Computed values

| formula | space group | case | measured | functional | remark | result |
|---|---|---|---|---|---|---|
| MoAs | P-6m2 | - | - | DFT-r2SCAN | - | Mo 4d PDOS at E<sub>F</sub> (states/eV/Mo atom) 0.73; As 4s PDOS at E<sub>F</sub> (states/eV/As atom) 0.006; As 4p PDOS at E<sub>F</sub> (states/eV/As atom) 0.075 |
| tetragonal MgGeN<sub>2</sub> | I-42d | Ge-site vacancy | - | r²SCAN with HSE06 band edges | - | (4+/3+) CTL above the VBM 0.35 eV; (4+/3+) CTL below the CBM 3.60 eV; (3+/2+) CTL above the VBM 0.77 eV; (3+/2+) CTL below the CBM 3.19 eV; (2+/+) CTL above the VBM 1.40 eV; (2+/+) CTL below the CBM 2.56 eV |
| orthorhombic CaNi<sub>4</sub>Ga | Cmmm | - | - | DFT-r2SCAN | - | ρ × λ (worst axis) 15.0 ×10⁻¹⁶ Ω m² |
| orthorhombic IrCo<sub>5</sub>Ag<sub>2</sub> | Amm2 | under uniaxial strain of -0.5% in the [001] direction | - | DFT-PBEsol | - | volume per atom 12.6 Å³/atom |
| ScUTe3 | Cmcm | - | - | DFT-HSE06 | - | calculated energy band gap 0.00 eV |
| rhombohedral In<sub>5</sub>N<sub>4</sub>P | R3m | - | - | optB88-vdW | doubtful: it includes the strain energy of another functional's geometry | formation energy 0.04 eV/atom |
| tetragonal LiBO<sub>2</sub> | I-42d | Zn atom occupying a Li lattice site, growth conditions giving the lowest defect formation energy | - | r²SCAN with HSE06 band edges | further charges may be stable | ΔE<sub>f</sub>(q = +1) with the Fermi energy at the VBM -3.11 eV; ΔE<sub>f</sub>(q = 0) with the Fermi energy at the VBM 4.00 eV; ΔE<sub>f</sub>(q = -1) with the Fermi energy at the VBM 10.92 eV |
| monoclinic CaSbF<sub>5</sub> | P2<sub>1</sub>/c | - | - | DFT-r2SCAN | - | mean Bader basin volume V<sub>Bader</sub> of Ca 11.9 Å3; mean Bader basin volume V<sub>Bader</sub> of Sb 17.9 Å3; mean Bader basin volume V<sub>Bader</sub> of F 14.4 Å3 |
| cubic K<sub>4</sub>CaU<sub>3</sub>O<sub>12</sub> | Im-3m | - | - | DFT-r2SCAN | - | energy spacing of the two uppermost valence bands 0.00 eV |
| Cu2O(SeO3) | P213 | - | net moment = 0.143 μB/atom (at 2 K, by SQUID magnetometry, on a single crystal) | DFT-r2SCAN | - | saturation magnetisation μ_0M_s 0.13 T |
| laurionite-type Pb(OH)I | - | - | density = 6.827 g/cm³ (iodolaurionite, single crystal, 288 K, specific gravity) | DFT-r2SCAN | - | hull distance 0.0 meV atom⁻¹; E<sub>coh</sub> per atom 3.36 eV/atom; ρ 6.59 g/cm3; formation energy per atom including spin-orbit coupling -0.971 eV/atom |
| scheelite-type RbIO<sub>4</sub> | - | - | - | r²SCAN with HSE06 band edges | only lower bounds | p-type pinning level above the valence band edge 2.32 eV |
| θ-Al<sub>2</sub>O<sub>3</sub> | - | S atom occupying an O lattice site, site multiplicity 4, Wyckoff letter i, coordinates 0.16, 0, 0.61 | - | r²SCAN with HSE06 band edges | further charges may be stable | N<sub>unpaired</sub> (q = +4) 0.00; N<sub>unpaired</sub> (q = +2) 0.00; N<sub>unpaired</sub> (q = +1) 1; N<sub>unpaired</sub> (q = 0) 0.00 |
| monoclinic Ca<sub>2</sub>Ag<sub>3</sub>Ga<sub>2</sub> | C2/m | - | - | DFT-r2SCAN | - | Ca 3d PDOS at E<sub>F</sub> (states/eV/Ca atom) 0.39; Ag 4d PDOS at E<sub>F</sub> (states/eV/Ag atom) 0.057; Ga 4s PDOS at E<sub>F</sub> (states/eV/Ga atom) 0.029; Ga 4p PDOS at E<sub>F</sub> (states/eV/Ga atom) 0.73 |
| R-3m Bi(0001)/F-43m BeTe(110) | - | - | - | r²SCAN+rVV10 | this method failed a lab check: work of separation | ideal work of separation (W<sub>sep</sub>) 0.27 J/m^2 |
| cubic Laves phase HfZn<sub>2</sub> | - | (100) surface, terminated by 2 Zn, with Hf beneath and, on the other side, Hf-terminated, with 2 Zn beneath | - | DFT-r2SCAN | - | avg. surface energy γ<sub>s</sub> 1.92 J/m^2; mean direction-averaged surface stress (tensile positive) 1.7 N/m |
| T-YNbO<sub>4</sub> | - | - | YNbO4 (C2/c): optical gap = 4.4 eV (luminescence excitation spectrum) | DFT-r2SCAN | - | calculated E<sub>g</sub>^dir 4.52 eV |
| rhombohedral Rb<sub>8</sub>PaO<sub>6</sub> | R-3 | - | - | r²SCAN+rVV10 | - | formation energy -1.89 eV/atom |
| orthorhombic Y<sub>2</sub>ScHf<sub>3</sub>Ir<sub>6</sub> | Immm | - | - | DFT (LDA) | doubtful: it includes the strain energy of another functional's geometry | formation energy -0.86 eV/atom |
| cubic Cs<sub>2</sub>CdZnCl<sub>6</sub> | Fm-3m | - | - | r²SCAN+rVV10 | - | hull distance 21 meV atom⁻¹; E<sub>coh</sub> per atom 3.09 eV/atom; ρ 4.13 g/cm3 |
| monoclinic RbEu(SO<sub>4</sub>)<sub>2</sub> | C2/c | - | - | DFT-r2SCAN | without LO-TO splitting | ω<sub>max</sub>(Γ) 1179 cm⁻¹ |
| MnFe3PtCo | Pmm2 | on the lattice of MnFe3PtPd | - | DFT (LDA) | doubtful | net magnetic moment μ 0.98 μ_B/atom |
| TmNa<sub>2</sub>RbF<sub>6</sub> | #146 | oxygen atom occupying a fluorine lattice site (O<sub>F</sub>), site multiplicity 9, Wyckoff letter b, coordinates 0.01, 0.34, 0.13 | - | r²SCAN with HSE06 band edges | - | zero-phonon line for hole capture in charge state -1 4.76 eV; Franck–Condon shift for hole capture at charge -1 1.70 eV; avg. phonon energy (h⁺ capture at q = -1) 46 meV; lower bound on the Huang–Rhys factor S for hole capture in charge state -1 36.6; classical barrier for nonradiative hole capture in charge state -1 1.38 eV; E<sub>em</sub> (radiative h⁺ capture, initial charge -1) 3.07 eV |
| orthorhombic WRhPt<sub>2</sub> | Pmmn | - | - | DFT-r2SCAN | - | density of states at the Fermi level 0.66 per eV per atom |